Computed values

formula & space group & case & theory & remark & result & observed \\
\hline
ordered K$_{2}$MgSn$_{0.5}$Si$_{0.5}$ & Amm2 & - & DFT-HSE06 & - & theoretical energy gap 0.46 eV & - \\
NdBi & Fm-3m & - & r²SCAN+rVV10 & - & density of states at the Fermi level with spin-orbit coupling 0.17 per eV per atom & - \\
Pd5Bi2Sb2 & C2/m & - & DFT-r2SCAN & - & reflectance (λ = 450 nm) 56 %; reflectance (λ = 550 nm) 60 %; reflectance (λ = 633 nm) 63 %; reflectance (λ = 650 nm) 63 % & - \\
KTl$_{2}$SbCl$_{6}$ & R3 & - & r²SCAN+rVV10 & - & zz component of the K electric-field-gradient tensor in its principal axis system 1.30 ×10²¹ V/m²; η$_{Q}$(K) 0.00; K quadrupolar coupling magnitude 1.89 MHz; maximum potassium nuclear quadrupole resonance (NQR) frequency 0.946 MHz; zz component of the Sb electric-field-gradient tensor in its principal axis system -2.34 ×10²¹ V/m²; η$_{Q}$(Sb) 0.00 & - \\
ordered Cd$_{0.5}$Mg$_{0.375}$Zn$_{0.125}$S$_{0.25}$Te$_{0.75}$ & Cm & shear strain of +1.5% between the [010] and [100] directions & DFT-r2SCAN & - & electron effective mass m* 0.16 m_0 & - \\
ordered BeSn$_{0.5}$Ge$_{0.5}$P$_{2}$ & I-4 & electron self-trapping & DFT-r2SCAN & no self-trapped carrier was found & trapping energy 0.00 eV & - \\
Al4SiC4 & P63mc & -0.75% biaxial strain in the (0001) plane & PET-OMAD-S (machine-learned potential) & - & V/N 11.1 Å³/atom & unstrained Al4SiC4 (P63mc): volume = 11.20 Å³/atom (298 K, diffraction) \\
SrSn$_{3}$S$_{4}$ & R-3m & - & DFT-HSE06 & - & theoretical energy gap 0.60 eV & - \\
YAu$_{4}$Sn$_{2}$ & R-3m & - & DFT-r2SCAN & - & zz component of the Y electric-field-gradient tensor in its principal axis system -0.44 ×10²¹ V/m²; η$_{Q}$(Y) 0.00 & - \\
LiAgIn$_{2}$Te$_{4}$ & I-42m & - & r²SCAN + spin-orbit coupling & - & spin-orbit split-off energy 0.68 eV; valence-band spin-splitting energy 0.00 meV; α (VB spin splitting) 0.20 eV Å; conduction-band spin splitting Δ$_{c}$ 0.00 meV; spin-splitting coefficient α for conduction electrons 0.21 eV Å & - \\
Mg2CdSe3 & Cc & interstitial Se & r²SCAN+rVV10 with HSE06 band edges & - & free-to-bound emission linewidth at 300 K (electron capture in charge state +1) 0.34 eV & - \\
α-SrSiO3 & C2/c & +3.6% biaxial strain in the (001) plane & DFT-r2SCAN & - & ε$_{s}$ 7.8 & unstrained SrSiO3 (C2/c): static permittivity = 7 (approximate value) \\